UH2P2O6 (P-3m1, no. 164) | r²SCAN+rVV10 | electron effective mass: 11.00 electron masses
Ba2SrCu3As3 (R32), +1% uniaxial strain along [11-20] | DFT (r2SCAN) | lattice constant a: 7.417 Å | lattice constant c: 27.38 Å | density: 5.903 g/cm³ | mean distance to the nearest neighbour: 2.751 Å | shortest distance from As to its first shell of neighbours: 2.444 Å | longest distance from As to its first shell of neighbours: 2.510 Å
Ti3Pb2O8 (C2/m, no. 12) | r²SCAN+rVV10 | elastic constant (C46): -8.7 GPa
Pd5B2 (C2/c, no. 15) | DFT (PBEsol) | volume: 12.1 Å³ per atom; vs measured: volume 12.26 Å³/atom (diffraction)
MgCa2H6 (P-3m1, no. 164) | hybrid DFT (HSE06) | volume: 10.4 Å³ per atom
SnF4 (C2/c) | rVV10 | electron effective mass: 0.48 electron masses
Mn3TeO6 (R-3, no. 148), at T = 600 K | r²SCAN+U | frequency below which heat is carried (50%): 62 cm-1 | frequency below which heat is carried (90%): 161 cm-1
Al4MgAs4Se (R3m, no. 160) | DFT (PBEsol) | formation energy: -0.57 eV per atom
Al3CuAg2 (Cmmm, no. 65) | PET-OMat-S (machine-learned potential) | lowest optical phonon at the zone centre (negative if imaginary): 61.11 cm⁻¹
Rb3CmSb2O6 (P-3m1, no. 164) | DFT (r2SCAN) | sizes of spin moments (with spin-orbit coupling, Cm): 6.22 μB
tetragonal Ca4Bi2O (001)/orthorhombic GeAsSe (001) heterojunction | r²SCAN+rVV10 with HSE06 band edges | valence offset (film less substrate): 2.59 eV | conduction offset (film less substrate): 1.24 eV
amorphous O-Si-N (36.4 at.% Si and 18.2 at.% N, balance O), Sb substituting for Si | hybrid DFT (HSE06) (remark: this method failed its lab check in oxides; a learned potential made the glass; HSE06 spreads holes too much in silica) | standard deviation over sites of the transition level above valence band (+1/0): 0.77 eV | standard deviation over sites of the transition level above valence band (0/-1): 0.42 eV | standard deviation over sites of the transition level above valence band (+1/-1): 0.53 eV
Ni2CaSi (P6_3/mmc, no. 194) | DFT (r2SCAN) | wavelength (dip in reflectance): 550 nm | reflectance (dip in reflectance): 43 %
chalcopyrite SnBeAs2 (I-42d, no. 122) | r²SCAN + spin-orbit coupling (remark: The undoped crystal's own electrons and holes change the coefficient by 10 μV/K or more up to 10¹⁸ per cm³ at 900 K, and the second set's often at heavier doping and lower temperature too. Those values hang on the gap, and on giving electrons and holes the same relaxation time. r2SCAN usually makes a gap too narrow. HSE06 gives these bands a gap of 1.22 eV) | undoped conductivity over relaxation time (600 K): 0.00092 ×10¹⁸ per Ω m s | undoped conductivity over relaxation time (900 K): 0.034 ×10¹⁸ per Ω m s
AlWO4 (C2/m, no. 12), Ge substituting for Al, 1 in every 6 substituted | DFT (r2SCAN) | largest spin moment on one atom: 0.211 μB
CuAuBe4 (F-43m) | DFT (r2SCAN) | absorption of a small sphere in water (400 to 700 nm): 16 μm²/μm³ | absorption of a small sphere in water (700 to 1350 nm): 7.3 μm²/μm³
stannite ZnCu2GeS4 (I-42m, no. 121), Co substituting for Ge, 1 in every 4 substituted | r²SCAN0 (remark: doubtful) | calculated widest gap near the Fermi level: 1.696 eV | net spin moment of the cell: 3 μB; vs measured: undoped ZnCu2GeS4 (stannite, I-42m): band gap 2.25 eV (300 K, direct)
Ca4GeP4 (P4_2/nmc, no. 137) | r²SCAN + spin-orbit coupling (remark: The undoped crystal's own electrons and holes change the coefficient by 10 μV/K or more up to 10¹⁹ per cm³ at 600 K and up to 10²⁰ at 900 K, and the second set's often at heavier doping and lower temperature too. Those values, of which some even have their sign reversed, hang on the gap, and on giving electrons and holes the same relaxation time. r2SCAN usually makes a gap too narrow. HSE06 gives these bands a gap of 0.79 eV) | undoped Seebeck coefficient (a, 300 K): -188 μV/K | undoped Seebeck coefficient (a, 600 K): -102 μV/K | undoped Seebeck coefficient (a, 900 K): -89 μV/K | undoped Seebeck coefficient (c, 300 K): -387 μV/K | undoped Seebeck coefficient (c, 600 K): -206 μV/K | undoped Seebeck coefficient (c, 900 K): -153 μV/K
Bi6Mg2La3 (C2/m, no. 12) | r²SCAN+rVV10 | states at Fermi level with spin-orbit coupling: 0.14 per eV per atom
GdHF10B2 (P2_1/m, no. 11) | DFT (r2SCAN) | bulk over shear modulus: 2.13 | longitudinal sound speed: 4.58 km/s | transverse sound speed: 2.46 km/s | mean sound speed: 2.75 km/s | Debye temperature: 362 K | minimum lattice thermal conductivity: 1.0 W/(m K)
In substituting for Si at the MoSi2(001)/Si(110) interface, 1.59 x 10^14 cm^-2 | hybrid DFT (HSE06) (remark: the contact is strongly strained; the reference site may not be converged; an idealized interface; the same calculation in r2SCAN failed its lab check) | segregation energy (from the interior of Si): -1.58 eV | segregation energy (from the interior of MoSi2): -2.16 eV | partition energy (inside MoSi2 less inside Si): 0.58 eV
Janus SnSeS (P3m1), Se vacancy | hybrid DFT (HSE06) (remark: further charges may be stable) | transition level above valence band (+2/+1): 1.03 eV | transition level below conduction band (+2/+1): 0.59 eV | transition level above valence band (+1/0): 1.06 eV | transition level below conduction band (+1/0): 0.56 eV
CuPtW (P4/nmm, no. 129) | hybrid DFT (HSE06) | formation energy: -0.19 eV per atom
α-quartz-type FePO4 (P3121) | r²SCAN+U | density: 3.01 g/cm³ | energy above competing phases: 16 meV/atom; vs measured: density 3.02 g/cm³ (α, trigonal)
InTi4N (Cmcm, no. 63) | DFT (r2SCAN) | shear modulus: 62 GPa
SnPd2Ti2 (0001) surface (R-3m, no. 166), t_film = 9.5 Å | r²SCAN+D3(BJ)-ATM | magnetic moment: 0.17 μB per atom
LaC2BrO6 (C2/c, no. 15) | DFT (r2SCAN) | electron effective mass: 8.10 electron masses
wurtzite GaN (P63mc), S on N's site next to interstitial N | hybrid DFT (HSE06) (remark: S_N–N_i(+4) has rearranged away from the named sites; S_N–N_i(+4) may not be converged; the host may rearrange around S_N–N_i(+2)) | transition level above valence band (+4/+2): 0.20 eV | transition level below conduction band (+4/+2): 3.00 eV
Ca2CoNpO6 (P21/c) | r²SCAN+U | other spins edge below the valence band top: 0.05 eV | other spins edge above the conduction band bottom: 0.20 eV
URh2O6 (P4_2/mnm, no. 136), at T = 300 K | DFT (r2SCAN) | median free path (heat carriers): 78 nm | median speed (heat carriers): 2.8 km/s | median lifetime (heat carriers): 24 ps
La3AgO6 (P2/m), La vacancy, site 2n at 0.39 0.5 0.23, in equilibrium with the phases into which the crystal would decompose | r²SCAN with HSE06 band edges (remark: further charges may be stable) | formation energy with Fermi level in mid gap: 3.71 eV
SnSi2S6 (C2/c, no. 15) | DFT (r2SCAN) | isochoric specific heat at 298 K: 0.517 J/(g K)